DFT results

- PtBaF6 (space group R-3, no. 148): HSE06 theoretical VBM–CBM gap 4.92 eV
- LuOI (space group P4/nmm): r²SCANh volume per atom 23.6 Å³/atom; vs expt.: volume 22.80 Å³/atom (293 K, diffraction)
- Ti2B2C (space group R-3m, no. 166): PBE K_0 248 GPa
- BaAg4S3 (space group P4/mmm, no. 123): r²SCAN+rVV10 volume per atom 21.3 Å³/atom
- Al3Ru2 (space group I4/mmm, no. 139), on the lattice of W2Al3: PBEsol avg. NN distance r_NN 2.657 Å, ⟨d_NN⟩ (Ru site, 10-fold coordination) 2.740 Å
- In3GaTe4 (space group Pm), sheet, 3 layers: r²SCAN+D3(BJ) energy of cleavage 0.25 J/m2
- t-ZrO2: mBJ effective mass of electrons 0.99 mₑ
- Ni4SiGe3 (space group Pm, no. 6), +1% biaxial strain in the (100) plane: PBE density of states within about 0.2 eV of the Fermi energy 0.284 states/eV per atom, average in-plane stress (σ_xx + σ_yy)/2 (tensile > 0) 1.831 GPa
- Nb2VCN2 (space group I4/mmm, no. 139): PBEsol density of states within about 0.2 eV of the Fermi energy 0.589 states/eV per atom, VRH shear modulus G 162.8 GPa, modulus of elasticity (Hill average) 403.6 GPa, elastic stiffness c11 556.3 GPa, elastic stiffness c12 287.9 GPa, elastic stiffness c13 88.90 GPa
- ZrTe5 (space group Cmcm, no. 63), 2D form, 1 layer: LDA energy of cleavage 0.17 J/m2
- NaN3 (space group R-3m): MACE-MPA-0+D3(BJ) (machine-learned potential) lowest ω_opt(Γ) (< 0 if imaginary) 147.0 1/cm
- cuprite Cu2O, at 8 GPa: SevenNet-l3i5 (machine-learned potential) volume per atom 12.2 Å³/atom; vs expt.: Cu2O (Pn-3m) at ambient pressure: volume 12.96 Å³/atom (diffraction)
- AlYN2 (space group P3m1, no. 156): MACE-MPA-0 (machine-learned potential) (remark: without LO-TO splitting) maximum zone-center phonon frequency (no LO-TO splitting) 653 1/cm
- Ba2N (space group R-3m), +1% biaxial strain in the (0001) plane: optB88-vdW volume per atom 33.8 Å³/atom; vs expt.: unstrained Ba2N (R-3m): volume 35.03 Å³/atom (293 K, diffraction)
- Zn2MgO3 (space group Imm2, no. 44): PBEsol static dielectric constant ε_0 8.2
- Ga2NiCo4Fe3 (space group R3m, no. 160): PBEsol volume per atom 11.2 Å³/atom